DFT results

Task: estimate the r2SCAN result for In3MnTi4 (P4/mmm, #123).
Answer: electrons per atom (filled shells, In 5p) 2.5 and band centre from the Fermi level (filled shells, In 5p) -3.11 eV

Task: estimate the r2SCAN result for PtFe2CrN (P4/mmm, #123).
Answer: width of hyperbolic range 0.00 eV and mean interband ε2 from 800 to 2500 nm 41

Task: estimate the r2SCAN+rVV10 with HSE06 band edges result for a vanadium atom occupying a Cd lattice site in Cd3Te2Se (Cc, #9) (Wyckoff position 4a (0, 0.08, 0)).
Answer: emission width at 300 K (hole capture at charge 0) 0.28 eV

Q: What does r2SCAN give for Ba4TiIr3O12 (R-3m)?
A: The mean Bader basin volume (Ba) is 21.5 Å³, the mean Bader basin volume (Ti) is 7.0 Å³, the mean Bader basin volume (Ir) is 11.6 Å³ and the mean Bader basin volume (O) is 11.9 Å³.

Q: What does r2SCAN give for SnN2 (Pa-3)?
A: The rms displacement along one axis at 0 K (Sn) is 0.029 Å and the rms displacement along one axis at 0 K (N) is 0.048 Å.

Task: estimate the r2SCAN+rVV10 with HSE06 band edges result for a Sn monovacancy (VSn) in Sn3CdCs2Se8 (P212121, #19) (Wyckoff 4a (0.24, 0.44, 0.32), at the chemical potential limit that most favors the defect) (remark: further charges may be stable).
Answer: formation energy with Fermi level at valence band top (charge +2) -0.41 eV, formation energy with Fermi level at valence band top (charge +1) 0.54 eV, formation energy with Fermi level at valence band top (charge 0) 1.50 eV, formation energy with Fermi level at valence band top (charge -1) 3.00 eV, formation energy with Fermi level at valence band top (charge -2) 4.70 eV and formation energy with Fermi level at valence band top (charge -3) 7.53 eV

Q: What does PBEsol give for Bi2Sc2Cs2S (I4/mmm, #139)?
A: The density of states within about 0.2 eV of the Fermi level is 0.302 states/eV per atom.

Task: estimate the r2SCAN+rVV10 result for In2ScKBr6 (R-3, #148).
Answer: electron mass (in the ab plane) 4.3 m_e and electron mass (along c) 2.6 m_e

Task: estimate the MACE-MPA-0 (machine-learned potential) result for PtFeHf2Sb2 (I-42d, #122).
Answer: volume 20.1 Å³/atom

Task: estimate the MS2 result for Ta3ZrC4 (Pm-3m, #221) (at the lattice parameters of Ta3MoC4).
Answer: density of states within about 0.2 eV of the Fermi level 0.265 states/eV per atom

Q: What does r2SCAN+rVV10 give for ZrScSr2As4 (P2/m, #10)?
A: The mean Bader charge (Sr) is 1.39 e, the mean Bader charge (Sc) is 1.68 e, the mean Bader charge (Zr) is 1.83 e and the mean Bader charge (As) is -1.57 e.

Task: estimate the r2SCAN result for ScNbGe (I4/mmm).
Answer: bulk modulus 119 GPa

Q: What does HSE06 give for a random substitutional alloy of ZnVCrO4 (I41/a, #88)?
A: The calculated band gap is 2.88 eV.

Q: What does r2SCAN give for NpCu2Ba2S5 (C2/m, #12)?
A: The mean Bader charge (Ba) is 1.48 e, the mean Bader charge (Cu) is 0.47 e, the mean Bader charge (Np) is 1.96 e and the mean Bader charge (S) is -1.17 e.

Task: estimate the r2SCAN+rVV10 result for OsAg2Cl4F2 (C2/m, #12).
Answer: sizes of spin moments (with spin-orbit coupling, Os) 0.89 μB

Task: estimate the r2SCAN result for SnCr4Se8 (R-3m, #166) (300 K).
Answer: frequency below which heat is carried in 100 nm grains (50%) 47 cm-1 and frequency below which heat is carried in 100 nm grains (90%) 95 cm-1

Task: estimate the r2SCAN result for VSbSe4O12 (P21/c, #14).
Answer: magnetisation 0.088 T

Q: What does r2SCAN give for Lu5Ge3O (I4/mcm, #140)?
A: The magnetisation is 0.062 T and the spin polarisation at Fermi level is 79 %.

Q: What does r2SCAN give for Sr3GeO5 (P4/ncc) (at 300 K)?
A: The frequency below which heat is carried in 100 nm grains (50%) is 64 cm-1 and the frequency below which heat is carried in 100 nm grains (90%) is 171 cm-1.

Q: What does r2SCAN+rVV10 give for BeCl2 (P-4m2, #115)?
A: The bulk modulus is 26 GPa.

Q: What does r2SCAN+rVV10 give for AsP (P21/m, #11)?
A: The field gradient Vzz (As) is -9.45 ×10²¹ V/m², the field gradient's asymmetry (As) is 0.40, the quadrupole coupling size (As) is 71.1 MHz, the highest NQR line (As) is 36.5 MHz, the field gradient Vzz (P) is -6.92 ×10²¹ V/m² and the field gradient's asymmetry (P) is 0.18.

Task: estimate the r2SCAN result for defect chalcopyrite HgIn2Te4 (I-4).
Answer: volume 36.3 Å³/atom
Experiment gives it a volume of 33.81 Å³/atom (diffraction).

Q: What does r2SCAN give for recoil-free γ-ray resonance absorption by tin-119 in BiSn4Co (C2/c, #15)?
A: The mean isomer shift against CaSnO3 or SnO2 is 2.59 mm/s.

Q: What does r2SCAN+U give for Cs2UB2O6 (R-3m, #166)?
A: The other spins edge below the valence band top is 1.86 eV and the other spins edge above the conduction band bottom is 0.86 eV.